Computed values

According to r2SCAN+U, Co8LiO16 (#1) has a volume per atom of 10 Å³ per atom.

At the r²SCAN level, Co5CrP (#123) shows a saturation magnetization of 0.28 T and a P(E_F) of -83 %.

Measurements on TiSi2 (Fddd) find a shear modulus of 116.9 GPa (single crystal, Hill average of Nakamura's measured elastic constants), a Young's modulus of 270 GPa (orthorhombic) and a Poisson's ratio of 0.24. At the LDA level, C54 titanium disilicide shows a rigidity modulus μ of the isotropic aggregate of 124 GPa, an isotropic modulus of elasticity E of 296 GPa, a polycrystalline Poisson's ratio ν of 0.191, a C11 of 346 GPa, a C12 of 33.5 GPa and a C13 of 93.6 GPa.

As measured, Na3HoCl6 (P21/c) has a volume of 25.39 Å³/atom (293 K, diffraction). According to r2SCAN+rVV10, Na3HoCl6 (P21/c) has a volume per atom of 24 Å³ per atom.

At the r²SCAN level, CaCl5Ti (#15) (remark: doubtful) shows an electron band mass of 3.42 m_0.

According to r2SCAN+rVV10, Cs4O4Ru (#12) has a d_NN(Ru–O) of 1.89 Å and a d_NN(Cs–O) of 2.87 Å.

According to r²SCAN, electron self-trapping in ordered In0.75Al0.25N (#8) (remark: no self-trapped carrier was found) has an energy gain of the trapped state over the delocalized state of 0.00 eV.

According to HSE06, RbThBS4 (P21/m) has a theoretical band-gap energy of 3.2 eV.

At the r2SCAN with HSE06 band edges level, Mg on Cu's site in SrCu2O2 (I41/amd) (in the growth that favours it most) (remark: further charges may be stable) shows a ΔE_f(q = +1) with the Fermi energy at the VBM of 0.89 eV and a ΔE_f(q = -1) with the Fermi energy at the VBM of 6.07 eV.

At the GGA-PBEsol level, Cu4RhSc (#216) shows a theoretical band-gap energy of 0.0 eV.

At the r²SCAN level, AuFe2MnN (#123) shows a number of 3d electrons per manganese atom in filled states of 5.6, a manganese 3d band centre (filled states only, Fermi level at zero) of -2.97 eV, a number of 3d electrons per iron atom in filled states of 6.6, an iron 3d band centre (filled states only, Fermi level at zero) of -2.88 eV, a number of 5d electrons per gold atom in filled states of 9.7 and a gold 5d band centre (filled states only, Fermi level at zero) of -5.23 eV.

According to r2SCAN+rVV10, Mg8O (#216) has a ΔE_f of -0.5 eV per atom.